Compound  Space group  System  Functional  Remark  Result  experiment
Ti2Re  P-3m1  -  DFT-r2SCAN  -  volume 15.6 Å³/atom  -
OsBe  Pm$\bar{3}$m, No. 221  -  DFT-r2SCAN  -  bulk modulus 280 GPa  -
fcc Ag  -  -  revPBE  -  density of states within about 0.4 eV of the Fermi level 0.278 states/eV per atom  -
HgCN$_2$  P2$_1$/c, No. 14  -  DFT-HSE06  -  computed least direct gap 3.46 eV  -
w-AlN  -  +1% biaxial strain in the (0001) plane  DFT-PBEsol  -  elastic constant C13 103.8 GPa; elastic constant C33 328.1 GPa; elastic constant C44 114.4 GPa; energy relative to the unstrained cell 2.836 meV/atom; mean in-plane stress, positive in tension 4.344 GPa; Poisson's ratio (Hill average) 0.243  unstrained AlN (P63mc): Poisson's ratio = 0.24 (ceramic, 298 K, hot-pressed); unstrained AlN (hexagonal, P63mc): C44 = 118 GPa (single crystal, 298 K); unstrained AlN (wurtzite, P63mc): C13 = 99 GPa (298 K), C33 = 402 GPa (Brillouin scattering)
InGa$_3$Al$_2$P$_6$  P$\bar{4}$m2, No. 115  -  GFN1-xTB (tight binding)  without LO-TO splitting  highest zone-center phonon frequency 399 cm-1  -
Sr2CoCrO5  Ima2  transition: Néel  r2SCAN+U fit to orders, Monte Carlo  -  Néel temperature by the fit to orders 273 K  -
rock-salt AgCl  Fm-3m  started as P21/m  DFT-PBEsol  -  shear modulus (Hill average) 7.80 GPa; Young's modulus (Hill average) 22.39 GPa; elastic constant C11 78.63 GPa; elastic constant C12 46.49 GPa; elastic constant C44 4.59 GPa; energy relative to the rocksalt structure 0.03 meV/atom  shear modulus = 7.1 GPa, Young's modulus = 19.99 GPa (single crystal), C11 = 60.1 GPa (NaCl type, single crystal, 298 K), C12 = 36 GPa (NaCl structure), C44 = 6.25 GPa (single crystal, 293 K, ultrasonic)